Compound	Symmetry	Method	Result	measured
cubic NiPS	No. 198	DFT-r2SCAN	Vzz at the Ni nucleus -1.73 ×10²¹ V/m²; EFG asymmetry (Ni) 0.00; magnitude of the Ni quadrupole coupling constant 6.76 MHz; highest nuclear quadrupole resonance frequency of nickel 3.38 MHz; Vzz at the P nucleus 6.80 ×10²¹ V/m²; EFG asymmetry (P) 0.00	-
hexagonal AuCr2HS4	No. 187	DFT-r2SCAN	Vzz at the Cr nucleus 1.33 ×10²¹ V/m²; EFG asymmetry (Cr) 0.00; magnitude of the Cr quadrupole coupling constant 4.83 MHz; highest nuclear quadrupole resonance frequency of chromium 2.42 MHz; Vzz at the H nucleus 0.41 ×10²¹ V/m²; EFG asymmetry (H) 0.00	-
triclinic C7H12Li2O11S	No. 2	r2SCAN+rVV10	Vzz at the S nucleus -1.84 ×10²¹ V/m²; EFG asymmetry (S) 0.54; magnitude of the S quadrupole coupling constant 3.09 MHz; highest nuclear quadrupole resonance frequency of sulfur 1.62 MHz	-
monoclinic Y5CuS4	No. 12	DFT-r2SCAN	Vzz at the Cu nucleus -2.05 ×10²¹ V/m²; EFG asymmetry (Cu) 0.77; magnitude of the Cu quadrupole coupling constant 10.9 MHz; highest nuclear quadrupole resonance frequency of copper 5.96 MHz	-
orthorhombic MnPd6Ga5	No. 65	DFT-r2SCAN	Vzz at the Mn nucleus -0.22 ×10²¹ V/m²; EFG asymmetry (Mn) 0.68; magnitude of the Mn quadrupole coupling constant 1.76 MHz; highest nuclear quadrupole resonance frequency of manganese 0.490 MHz	-
tetragonal Ca2Sc4Bi3O2	No. 139	DFT-r2SCAN	Vzz at the Ca nucleus -0.45 ×10²¹ V/m²; EFG asymmetry (Ca) 0.00; magnitude of the Ca quadrupole coupling constant 0.446 MHz; highest nuclear quadrupole resonance frequency of calcium 0.096 MHz; Vzz at the Sc nucleus -3.76 ×10²¹ V/m²; EFG asymmetry (Sc) 0.99	-
triclinic CsHgHfTe3	No. 2	r2SCAN+rVV10	Vzz at the Cs nucleus 7.95 ×10²¹ V/m²; EFG asymmetry (Cs) 0.25; magnitude of the Cs quadrupole coupling constant 0.659 MHz; highest nuclear quadrupole resonance frequency of cesium 0.140 MHz; Vzz at the Hf nucleus -10.5 ×10²¹ V/m²	-
α-PbO2-type MgF2	-	DFT-r2SCAN	Vzz at the Mg nucleus -0.33 ×10²¹ V/m²; EFG asymmetry (Mg) 0.09; magnitude of the Mg quadrupole coupling constant 1.59 MHz; highest nuclear quadrupole resonance frequency of magnesium 0.476 MHz; Vzz at the F nucleus -4.75 ×10²¹ V/m²; EFG asymmetry (F) 0.49	MgF2 (P42/mnm): field gradient asymmetry 0.32 (for Mg, at the Mg site, by nuclear magnetic resonance, on a powder), quadrupole coupling 3.51 MHz (for Mg, for ²⁵Mg, by nuclear magnetic resonance, on a powder)
alpha-Li3AlH6	-	DFT-r2SCAN	Vzz at the Li nucleus -0.048 ×10²¹ V/m²; EFG asymmetry (Li) 0.64; magnitude of the Li quadrupole coupling constant 0.047 MHz; highest nuclear quadrupole resonance frequency of lithium 0.025 MHz	-
tetragonal LiTlMnBr4	No. 82	r2SCAN+U+rVV10	Vzz at the Mn nucleus 8.25 ×10²¹ V/m²; EFG asymmetry (Mn) 0.00; magnitude of the Mn quadrupole coupling constant 65.8 MHz; highest nuclear quadrupole resonance frequency of manganese 19.8 MHz; Vzz at the Br nucleus 11.8 ×10²¹ V/m²; EFG asymmetry (Br) 0.48	-
monoclinic C8H7Cl4N2O2	No. 11	r2SCAN+rVV10	Vzz at the O nucleus -14.9 ×10²¹ V/m²; EFG asymmetry (O) 0.41; magnitude of the O quadrupole coupling constant 9.24 MHz; highest nuclear quadrupole resonance frequency of oxygen 2.69 MHz	-
BaSn2Sb2	I4/mmm	r2SCAN+rVV10	Vzz at the Ba nucleus -7.66 ×10²¹ V/m²; EFG asymmetry (Ba) 0.00; magnitude of the Ba quadrupole coupling constant 43.7 MHz; highest nuclear quadrupole resonance frequency of barium 21.9 MHz; Vzz at the Sn nucleus -11.5 ×10²¹ V/m²; EFG asymmetry (Sn) 0.00	-
RaCa2MgSi2O8	P-3	DFT-r2SCAN	Vzz at the Mg nucleus 0.34 ×10²¹ V/m²; EFG asymmetry (Mg) 0.00; magnitude of the Mg quadrupole coupling constant 1.63 MHz; highest nuclear quadrupole resonance frequency of magnesium 0.490 MHz; Vzz at the Si nucleus -2.58 ×10²¹ V/m²; EFG asymmetry (Si) 0.00	-
orthorhombic La2NiRhGe4	No. 38	DFT-r2SCAN	Vzz at the Ni nucleus -2.06 ×10²¹ V/m²; EFG asymmetry (Ni) 0.93; magnitude of the Ni quadrupole coupling constant 8.07 MHz; highest nuclear quadrupole resonance frequency of nickel 4.58 MHz; Vzz at the Rh nucleus -2.56 ×10²¹ V/m²; EFG asymmetry (Rh) 0.32	-
monoclinic Sr3ZnIrO6	No. 15	DFT-r2SCAN	Vzz at the Zn nucleus -6.59 ×10²¹ V/m²; EFG asymmetry (Zn) 0.67; magnitude of the Zn quadrupole coupling constant 19.4 MHz; highest nuclear quadrupole resonance frequency of zinc 5.43 MHz	-
orthorhombic SrLaAgTeSe2	No. 63	r2SCAN+rVV10	Vzz at the Se nucleus 12.1 ×10²¹ V/m²; EFG asymmetry (Se) 0.14	-
monoclinic Tl2SnGeBr6	No. 14	r2SCAN+rVV10	Vzz at the Tl nucleus -3.74 ×10²¹ V/m²; EFG asymmetry (Tl) 0.11; Vzz at the Sn nucleus 1.01 ×10²¹ V/m²; EFG asymmetry (Sn) 0.30; Vzz at the Ge nucleus 0.30 ×10²¹ V/m²; EFG asymmetry (Ge) 0.74	-
triclinic Mg7NiSi4O16	No. 2	r2SCAN+U	Vzz at the Ni nucleus -1.58 ×10²¹ V/m²; EFG asymmetry (Ni) 0.55; magnitude of the Ni quadrupole coupling constant 6.19 MHz; highest nuclear quadrupole resonance frequency of nickel 3.25 MHz	-
tetragonal Sr8Bi4H2O	No. 139	r2SCAN+rVV10	Vzz at the O nucleus 4.58 ×10²¹ V/m²; EFG asymmetry (O) 0.00; magnitude of the O quadrupole coupling constant 2.84 MHz; highest nuclear quadrupole resonance frequency of oxygen 0.851 MHz; Vzz at the H nucleus -0.026 ×10²¹ V/m²; EFG asymmetry (H) 0.00	-
tetragonal La2RhIr3Sn4	No. 115	DFT-r2SCAN	Vzz at the La nucleus 6.15 ×10²¹ V/m²; EFG asymmetry (La) 0.18; magnitude of the La quadrupole coupling constant 30.6 MHz; highest nuclear quadrupole resonance frequency of lanthanum 6.54 MHz; EFG asymmetry (Rh) 0.00	-
tetragonal Y2RuPt3Ge4	No. 115	DFT-r2SCAN	Vzz at the Y nucleus 2.78 ×10²¹ V/m²; EFG asymmetry (Y) 0.39; EFG asymmetry (Ru) 0.00	-
orthorhombic Sc11Pd4Al9	No. 65	DFT-r2SCAN	Vzz at the Pd nucleus 13.1 ×10²¹ V/m²; EFG asymmetry (Pd) 0.61; magnitude of the Pd quadrupole coupling constant 208 MHz; highest nuclear quadrupole resonance frequency of palladium 58.8 MHz	-
triclinic RbFeSi3O8	No. 2	r2SCAN+U	Vzz at the Rb nucleus -4.72 ×10²¹ V/m²; EFG asymmetry (Rb) 0.51; magnitude of the Rb quadrupole coupling constant 15.2 MHz; highest nuclear quadrupole resonance frequency of rubidium 7.95 MHz; Vzz at the Fe nucleus -2.83 ×10²¹ V/m²; EFG asymmetry (Fe) 0.11	-
Sc3Mg4Pd4	Immm	DFT-r2SCAN	Vzz at the Mg nucleus -1.25 ×10²¹ V/m²; EFG asymmetry (Mg) 0.70; magnitude of the Mg quadrupole coupling constant 5.99 MHz; highest nuclear quadrupole resonance frequency of magnesium 1.67 MHz	-